First-principles data

compound; symmetry; system; functional; remark; result; measured
Hf2Mn3Ni; No. 166; -; r2SCAN + SOC; -; "anisotropy constant K 5.80 MJ/m³; MAE 0.84 meV per magnetic atom; μ₀H_K 15 T; magnetic hardness parameter √(K/(μ₀M_s²)) 2.77; theoretical limit of the magnetic energy product (BH)_max 189 kJ/m³; spin magnetization μ₀M 0.97 T"; -
Eu3As2S8(10-11) slab; No. 167; terminated by S over As, from the bulk band edges; r2SCAN+rVV10; -; surface electron affinity 4.45 eV; -
MgZnTe2; No. 122; H at an interstitial site, at the chemical potential limit most favorable to the defect; r2SCAN+rVV10 with HSE06 band edges; -; "formation energy in the +1 charge state with the Fermi level at the valence band maximum 0.90 eV; formation energy in the -1 charge state with the Fermi level at the valence band maximum 3.20 eV"; -
SrLaPd4In2(10-11) slab; No. 187; terminated by In over La; DFT (r2SCAN); -; work function Φ 3.20 eV; -
ScSI; No. 59; -; r2SCAN + SOC; -; "spin-splitting energy ΔE (VB) 0.00 meV; spin-splitting parameter α of the valence band 0.00 eV Å; spin splitting ΔCB 0.00 meV; linear spin-splitting coefficient of the conduction band 0.00 eV Å"; -
FeNbO4; Pnc2; -; r2SCAN+U shifted to the HSE06 gap; -; "RI (long-wavelength limit) 2.33; high-frequency dielectric constant 5.44; index of refraction at 589 nm 2.43; long-wavelength birefringence 0.148; birefringence at a wavelength of 589 nm 0.171; constringence 17"; -
molybdenum diselenide; No. 194; -; HSE06+D3; -; "dominant Raman peak frequency from the HSE06 hybrid functional 264 cm-1; HSE06-calculated scattering efficiency S of the strongest Raman band above 50 cm⁻¹ 6840.0 10⁻⁹ per cm and steradian; total Raman scattering efficiency above 50 cm⁻¹ (HSE06, LO modes excluded) 8414.0 10⁻⁹ per cm and steradian; strongest-peak-to-total Raman area ratio A_peak/A_total (HSE06) 81 %; highest zone-centre vibrational wavenumber from HSE06, excluding the LO shift 379 cm-1"; MoSe2 (monolayer, P63/mmc): highest zone-centre phonon = 355.1 cm⁻¹ (monolayer, 4 K, near-resonant Raman)
HgPtCl5; No. 15; -; r2SCAN+rVV10; -; "L* (CIELAB colour) 47; CIE a* -2; b* value -7; C* (CIELAB color) 7"; -
Pm-3m NiAl(110) on Fm-3m Li2Te(111); -; -; r2SCAN+rVV10 with HSE06 band edges; this method failed a lab check: a barrier's change between two metals on one substrate; "Ec − EF at the interface 1.96 eV; EF − Ev at the interface 0.957 eV"; -
NaClF2; No. 194; -; DFT (r2SCAN); -; "hole effective mass mh* in the (001) plane 3.2 m0; c-axis hole mass mh,c 8.0 m0"; -
Ta4Fe7Ge6; Im-3m; -; DFT (r2SCAN); -; E_f -0.11 eV per atom; -
LiH4WNS4; I-4; -; HSE06+D3(BJ); -; conduction-band effective mass 0.83 m0; -
BaSi(PO4)2; No. 166; -; DFT (r2SCAN); -; "EFG Vzz (Ba) 21.0 ×10²¹ V/m²; EFG asymmetry (Ba) 0.00; Ba quadrupolar coupling constant CQ (absolute value) 120 MHz; highest ν_NQR(Ba) 60.0 MHz; EFG Vzz (Si) 0.36 ×10²¹ V/m²; EFG asymmetry (Si) 0.00"; -
2H delafossite copper aluminum oxide; -; -; DFT (r2SCAN); -; "rigidity modulus 89 GPa; Young's modulus of elasticity 230 GPa"; -
RbPuO(AsO4); No. 15; -; r2SCAN+U; -; "average Bader volume of Rb 25.0 Å^3; average Bader volume of Pu 16.8 Å^3; average Bader volume of As 8.0 Å^3; average Bader volume of O 17.0 Å^3"; -
Na2ScSbS4; No. 10; lattice parameters set to Na2ScSbSe4 values; DFT-PBEsol; -; "wavenumber of the lowest-lying optical phonon at the Brillouin zone centre (negative if imaginary) 38.44 cm-1; average ε∞ 7.744; static refractive index n(0) averaged over directions 2.783"; -